First-principles data

CdKP [P4/nmm] by GGA-PBEsol => entropy at 298.15 K 114.24 J/(mol K)
OsZrH$_{6}$ [R$\bar{3}$m], element: H by a learned potential, harmonic, on a structure that the potential relaxed and DFT didn't => ratio of the lowest phonon gap's upper edge to its lower (1 if there is no gap) by a learned potential 1.03, zero-point energy by a learned potential 163.6 meV per atom, vibrational entropy at 298 K by a learned potential 99.2 J/(mol K), mean frequency of H's vibrations by a learned potential 1130 cm⁻¹, root-mean-square displacement of H along one axis at 298 K by a learned potential 0.170 Å
Zn4S3O [P-43m] by PET-OMAD-S (machine-learned potential) => mean linear thermal expansion coefficient at 300 K 6.117 10⁻⁶/K, mean Grüneisen parameter at 300 K 0.759, heat capacity at constant pressure at 300 K 177.60 J/(mol K), entropy at 298.15 K 224.40 J/(mol K)
rock-salt HfN [Fm$\bar{3}$m], under 3 GPa pressure by PET-OMAD-S (machine-learned potential) => mean linear thermal expansion coefficient at 300 K 5.663 10⁻⁶/K, mean Grüneisen parameter at 300 K 1.560, heat capacity at constant pressure at 300 K 39.22 J/(mol K), entropy at 298.15 K 44.12 J/(mol K); vs expt.: HfN (Fm-3m) at ambient pressure: linear thermal expansion coefficient 6.9 10⁻⁶/K (293 to 1373 K, porosity 3.1%), heat capacity 40.4 J/(mol K); HfN (cubic, Fm-3m) at ambient pressure: standard entropy 45.2 J/(mol K) (298 K)
Sr2H2BrCl [P4mm] by GGA-PBEsol => mean linear thermal expansion coefficient at 300 K 21.41 10⁻⁶/K, mean Grüneisen parameter at 300 K 1.606, heat capacity at constant pressure at 300 K 114.72 J/(mol K), entropy at 298.15 K 167.88 J/(mol K)
rock-salt SrS by GGA-PBEsol => mean linear thermal expansion coefficient at 300 K 13.35 10⁻⁶/K, mean Grüneisen parameter at 300 K 1.446, heat capacity at constant pressure at 300 K 48.10 J/(mol K), entropy at 298.15 K 67.78 J/(mol K); vs expt.: linear thermal expansion coefficient 14 10⁻⁶/K (rock salt, 298 K), heat capacity 48.7 J/(mol K) (298 K), standard entropy 68.2 J/(mol K) (cubic, 298 K)
ordered Cd$_{0.5}$Zn$_{0.5}$Se [P3m1] by PET-OMAD-S (machine-learned potential) => entropy at 298.15 K 80.48 J/(mol K)
Lu$_{2}$Te$_{3}$ [Fddd] by self-consistent phonons (a learned potential corrected by r2SCAN+rVV10, on DFT's structure as the potential relaxed it when warm) => temperature from which it is stable by SCPH in a potential corrected to r2SCAN 0.0 K, static frequency of the softest mode that doubles the cell at 600 K by SCPH in a potential corrected to r2SCAN 21 cm⁻¹, static frequency of the lowest optical mode at Γ at 600 K by SCPH in a potential corrected to r2SCAN 33 cm⁻¹, lowest static frequency in the superlattice at 600 K by SCPH in a potential corrected to r2SCAN 21 cm⁻¹, vibrational entropy at 600 K by SCPH in a potential corrected to r2SCAN 313.0 J/(mol K), vibrational free energy at 600 K by SCPH in a potential corrected to r2SCAN -233.1 meV per atom
AlPd$_{5}$P [P4/mmm] by PBEsol, harmonic => ratio of the lowest phonon gap's upper edge to its lower (1 if there is no gap) by PBEsol 1.16, zero-point energy by PBEsol 34.1 meV per atom, vibrational entropy at 298 K by PBEsol 220.5 J/(mol K), harmonic heat capacity at 298 K by PBEsol 161.7 J/(mol K)
AlRu$_{2}$Nb [P4/mmm] by GGA-PBEsol => entropy at 298.15 K 107.48 J/(mol K)
cubic SrF2 [Fm-3m] by GGA-PBEsol => lowest optical phonon at the zone centre (negative if imaginary) 213.1 cm⁻¹, mean linear thermal expansion coefficient at 300 K 18.35 10⁻⁶/K, mean Grüneisen parameter at 300 K 1.699, heat capacity at constant pressure at 300 K 69.96 J/(mol K), entropy at 298.15 K 82.59 J/(mol K); vs expt.: linear thermal expansion coefficient 19 10⁻⁶/K (300 K), Grüneisen parameter 1.62 (298 K, from thermal expansion, thermal and elastic data), heat capacity 70 J/(mol K) (298 K), standard entropy 82.13 J/(mol K) (298 K)
Ca [P63/mmc] by PBEsol with the coupling to phonons => Sommerfeld coefficient γ 4.57 mJ/(mol K²); vs expt.: Ca (Fm-3m): Sommerfeld coefficient 2.9 mJ/(mol K²) (from the heat capacity)